First-principles data

Within DFT-r2SCAN, cubic Mn2RhSn is found to have a net magnetic moment of 0.07 μB per atom. Measurements on Mn2RhSn (inverse tetragonal Heusler, I-4m2) find a saturation moment per atom of 0.4925 μB (1.8 K, SQUID magnetometry).
Within DFT-r2SCAN, Fe15Ir (Pm-3m) is found to have a net magnetic moment of 2.56 μB per atom.
V2Al3Zn3 (C222, orthorhombic) was studied in HSE03, where its net magnetic moment equals 0.38 μB per atom.
Zr4SiC3 (P63/mmc) was studied in DFT-r2SCAN, where its net magnetic moment equals 0.00 μB per atom.
Within DFT-PBEsol, Mg5Pd4Fe (P4/mmm, tetragonal) is found to have a net magnetic moment of 0.22 μB per atom.
Within r2SCAN+rVV10, Pd2Cu2H (P4/mmm, tetragonal) is found to have a net magnetic moment of 0.00 μB per atom.
Within DFT-r2SCAN, BeSi3As2 (Cmc21, orthorhombic) is found to have a net magnetic moment of 0.00 μB per atom.
Nb2NiS4 (C2/m, monoclinic) was studied in DFT-r2SCAN, where its net magnetic moment equals 0.00 μB per atom.
Ca5Sn3F (I4/mcm, tetragonal) was studied in DFT-r2SCAN, where its net magnetic moment equals 0.07 μB per atom.
Within DFT-r2SCAN, GdRhGa (C2/m, monoclinic) is found to have a net magnetic moment of 2.37 μB per atom.
Within DFT-r2SCAN, In2WN2 (Pmm2, orthorhombic) is found to have a net magnetic moment of 0.00 μB per atom.
Within DFT-r2SCAN, V6GaSn (Amm2, orthorhombic) is found to have a net magnetic moment of 0.00 μB per atom.
Within DFT-r2SCAN, strontium boride (Pm-3m, cubic) is found to have a net magnetic moment of 0.00 μB per atom.
Within DFT (LDA), CrF5 (C2/m) is found to have a net magnetic moment of 0.17 μB per atom.
Within r2SCAN+rVV10, RbEuBr3 (I4/mcm) is found to have a net magnetic moment of 1.40 μB per atom.
Within DFT-r2SCAN, CaLaMnNbO6 (P21) is found to have a net magnetic moment of 0.00 μB per atom.
Within DFT-r2SCAN, V2TiMoS8 (Pmm2) is found to have a net magnetic moment of 0.14 μB per atom.
ScNiCr2O6 (R3, rhombohedral) (-1.2% uniaxial strain parallel to [11-20]) was studied in DFT-r2SCAN, where its net magnetic moment equals 0.30 μB per atom.
MgBeH4 (Cmcm, orthorhombic) was studied in r2SCANh, where its net magnetic moment equals 0.00 μB per atom.
Within r2SCAN+rVV10, Ga7Se10 (R32, rhombohedral) is found to have a net magnetic moment of 0.00 μB per atom.
Within DFT-r2SCAN, MgRh5 (Cm, monoclinic) is found to have a net magnetic moment of 0.10 μB per atom.
Li5CoIr3 (P-62m, hexagonal) was studied in DFT-r2SCAN (remark: the magnetic order is undecided), where its net magnetic moment equals 0.27 μB per atom.
TaVFe2Sb2 (Pm, monoclinic) was studied in DFT-r2SCAN, where its net magnetic moment equals 0.00 μB per atom.
Within r2SCAN+rVV10, GeSeS (I212121, orthorhombic) is found to have a net magnetic moment of 0.00 μB per atom.
PdPt4Au (C2/m, monoclinic) was studied in DFT-r2SCAN (remark: the magnetic order is undecided), where its net magnetic moment equals 0.16 μB per atom.
Within r2SCAN+U+rVV10, MnPdBr6 (C2/m) is found to have a net magnetic moment of 0.00 μB per atom.
Within DFT-r2SCAN, WIr8Tl (I4/mmm, tetragonal) is found to have a net magnetic moment of 0.00 μB per atom.
Within r2SCAN+U, MnFe2CrO6 (P1, triclinic) is found to have a net magnetic moment of 0.30 μB per atom.
Within DFT-r2SCAN, Ba3CaIr2O9 (P-3m1, trigonal) is found to have a net magnetic moment of 0.00 μB per atom.
Within DFT-r2SCAN, Zr5Co2Au (I4/mcm, tetragonal) is found to have a net magnetic moment of 0.00 μB per atom.
Within DFT-PBEsol, Rh3Co4Ni (Pm) (+4.5% shear strain between [100] and [010]) is found to have a net magnetic moment of 1.06 μB per atom.
Within r2SCAN+U, NiMnSc2O6 (P21/c) is found to have a net magnetic moment of 0.50 μB per atom.